Calculated properties

DFT (r2SCAN) predicts that La₂CuZn₁₆ intermetallic in R3m, No. 160 has a reflectance (λ = 450 nm) of 68 %, a reflectance (λ = 550 nm) of 66 %, a reflectance (λ = 633 nm) of 63 % and a reflectance (λ = 650 nm) of 63 %. DFT (r2SCAN) predicts that Ti₄Co₅In intermetallic in P4/mmm, No. 123 has a formation enthalpy of -0.34 eV per atom. DFT (r2SCAN) predicts that Sr2Ca5Al2 in Cmce has an energy of cohesion of 2.43 eV per atom and a mass per unit volume of 1.96 g/cm^3. a calculation of effective masses (r²SCAN on HSE06's structure, without spin-orbit coupling) predicts that ordered In₀.₅Al₀.₅Sb in P4̄m2, No. 115 has a magnitude of the exchange splitting of the conduction band edge of 0.00 eV, an energy separation to the next conduction band at the CBM of 0.63 eV, a minimum VB1–VB2 splitting over states near the VBM of 0.00 eV, a smallest principal effective mass of holes of 0.29 m_0, a hole effective mass in the heaviest direction of 0.38 m_0 and a depth of the highest opposite-spin valence state below the valence band maximum of 0.00 eV. DFT (PBEsol) predicts that Y4Zr3O12 in P-1 (temperature: 300, grain: 20) has a lattice thermal conductivity along the most conductive direction at room temperature from the Boltzmann transport equation with PBEsol of 6.90 W/(m·K), an orientation-averaged κph at room temperature with all elements monoisotopic, from PBEsol Boltzmann transport of 5.90 W/(m·K), a PBEsol-BTE ratio of four-phonon to total scattering for heat-transporting modes at room temperature of 3.9 %, a PBEsol BTE phonon MFP at 50% thermal conductivity accumulation at room temperature of 50.9 nm, a PBEsol lattice thermal conductivity κa at room temperature from the Peierls–Boltzmann equation of 5.85 W/(m·K) and a κL along b at room temperature (BTE, PBEsol) of 6.72 W/(m·K). DFT (r2SCAN) gives Pd4AuSn in C2/m a plasma energy ħω_p of 5.72 eV, a vF,rms of 7.30 ×10⁵ m/s, an interconnect figure of merit ρλ of 11.6 ×10⁻¹⁶ Ω m², a lowest Drude plasma frequency of 5.01 eV, a maximum plasma frequency of 6.27 eV and a product of resistivity and electron mean free path along the most favourable axis of 10.3 ×10⁻¹⁶ Ω m². DFT (PBEsol) gives GaGeP in P3m1, No. 156 a frequency of the lowest Γ-point optical mode (negative values denote imaginary frequencies) of 60.97 1/cm. DFT (r2SCAN) predicts that Tm₂Au₂Sn intermetallic in P4₂/mnm, No. 136 has an interband ε2 at 0.5 eV of 68, an interband ε2 at 0.75 eV of 53, an interband ε2 at 1 eV of 50, an interband ε2 at 1.25 eV of 34, an interband ε2 at 1.5 eV of 28 and an interband ε2 at 2 eV of 23. r²SCAN+rVV10 gives C₇H₁₀N₂ in P2₁/c, No. 14 an effective mass of holes in the b direction of 7.6 m_0 and a hole effective mass along the c axis of 12 m_0. r²SCAN+rVV10 predicts that Pt₂RuAl₄ intermetallic in R3m, No. 160 has a formation enthalpy of -0.40 eV per atom. hybrid DFT (HSE06) gives Sc₃IrGa₂Al₃ intermetallic in P6̄2m, No. 189 a theoretical energy gap of 0.00 eV. DFT (r2SCAN) predicts that the strontium iridium niobium oxide Sr₂IrNbO₆ in P2₁/m, No. 11 has an effective mass of holes in the b direction of 0.68 m_0. DFT (r2SCAN) gives Ir3Pt on amorphous ZrO2 (remark: a learned potential made the glass; this method failed a lab check: effective work function on HfO₂) an effective work function (EWF) of 4.89 eV. DFT (r2SCAN) gives ZrCuAg in P4/nmm a formation enthalpy of -0.03 eV per atom. hybrid DFT (HSE06) gives the cesium rubidium plutonium fluoride CsRb₂PuF₆ in P2₁/c, No. 14 a theoretical energy gap of 3.29 eV. r²SCAN+U gives Lu₄Cu₄Mn₃FeSc₄O₂₀ in P1, No. 1 a shear modulus of 50 GPa and an elastic modulus of 135 GPa. DFT (LDA) predicts that a sheet of RhNi3Se8 in P-3m1 (1 layer) (remark: doubtful) has a vacuum work function of 5.57 eV. DFT (r2SCAN) predicts that Sc₄CoPt₂Zn intermetallic in R3̄m, No. 166 has a shear modulus of 52.0 GPa, an elastic modulus of 137 GPa, a Poisson ratio (ν) of 0.31, a mass per unit volume of 8.29 g/cm^3, a K of 122 GPa and a universal anisotropy of 0.18. DFT (r2SCAN) predicts that Na₃B₇O₁₂ in P1̄, No. 2 has a volume per atom of 10.6 Å³/atom. In experiments on it, the volume is 10.55 Å³/atom (diffraction). r²SCAN + spin-orbit coupling predicts that holes in CdZnS2 in I-42d has an absolute Seebeck coefficient S(T = 600 K) at doping level N = 1e+18 cm⁻³ of 690 μV K⁻¹, an absolute Seebeck coefficient S(T = 600 K) at doping level N = 1e+19 cm⁻³ of 492 μV K⁻¹, an absolute Seebeck coefficient S(T = 600 K) at doping level N = 1e+20 cm⁻³ of 298 μV K⁻¹ and an absolute Seebeck coefficient S(T = 600 K) at doping level N = 1e+21 cm⁻³ of 125 μV K⁻¹. DFT (r2SCAN) gives the zirconium aluminum carbide Zr₅Al₃C₂ in Cmcm, No. 63 a net spin moment of 0.00 μB/atom. r²SCAN+rVV10 predicts that the scandium telluride Sc₂Te₃ in Pbcn, No. 60 (NSP calculation) has a mass per unit volume of 5.32 g/cm^3 and an energy of cohesion of 4.54 eV per atom. In the lab, Sc2Te3 (Sc2Te3 type, rhombohedral, R-3m) shows a density of 5.26 g/cm³ (298 K). In the lab, Sc2Te3 (phase not stated) shows a cohesive energy of 4.38 eV per atom (heats of formation). r²SCAN+rVV10 gives MnS₆F₂ in C2/m, No. 12 (AFM stacking of FM (001) layers) a maximum local spin moment of 4.542 μB and an energy difference ΔE with respect to the ferromagnetically initialised state of -9.16 meV per Mn atom. r²SCAN+rVV10 gives a film of Pd(111) [Fm3̄m] on CaZn₂P₂(0001) [P3̄m1] (remark: this method failed a lab check: work of separation) a work of separation of 2.19 J/m2. r²SCAN+rVV10 gives C₁₃H₁₇NO in P2₁, No. 4 a theoretical Eg (direct) of 4.02 eV. DFT (r2SCAN) predicts that Ta₃Re intermetallic in P4/mmm, No. 123 has a volume per atom of 17.1 Å³/atom. r²SCAN+rVV10 shifted to the HSE06 gap predicts that C14H9CuN6S in Ama2 has a theoretical onset–gap separation (E_onset − E_gap) of 0.19 eV, a photon energy at which the direct absorption coefficient reaches 10 μm⁻¹ of 1.70 eV, an absorption coefficient at 589 nm from direct transitions of 18 per μm and an ideal solar conversion efficiency of a 0.5 micron thick PV cell without phonon-assisted absorption of 28.3 %. DFT (r2SCAN) predicts that Zr3Co2In2 in Cmmm has a Bader volume averaged over Zr sites of 16.4 Å^3, a Bader volume averaged over Co sites of 16.1 Å^3 and a Bader volume averaged over In sites of 25.8 Å^3. r²SCAN+rVV10 predicts that a (110)-oriented surface of silver copper indium selenide AgCuIn₂Se₄ in I4̄, No. 82 (Se-terminated, with AgIn beneath and, on the other side, CuInSe₂-terminated, with Se beneath) has an averaged surface energy E_surf of 0.50 J/m2 and a mean surface stress (fxx + fyy)/2 (tension positive) of 0.5 N/m. HSE06 + spin-orbit coupling predicts that holes in Mo₃Se₄S₂ in P3m1, No. 156 has an absolute Seebeck coefficient S(T = 900 K) at doping level N = 1e+18 cm⁻³ of 138 μV K⁻¹, an absolute Seebeck coefficient S(T = 900 K) at doping level N = 1e+19 cm⁻³ of 469 μV K⁻¹, an absolute Seebeck coefficient S(T = 900 K) at doping level N = 1e+20 cm⁻³ of 292 μV K⁻¹ and an absolute Seebeck coefficient S(T = 900 K) at doping level N = 1e+21 cm⁻³ of 123 μV K⁻¹. DFT (r2SCAN) predicts that FeCo2Al4 in I4/mmm has a volume per atom of 13.1 Å³/atom. DFT (r2SCAN) gives the sodium manganese antimonide NaMnSb in P4/nmm, No. 129 a minimum Mn–Sb interatomic distance of 2.77 Å and a minimum Na–Sb interatomic distance of 3.23 Å.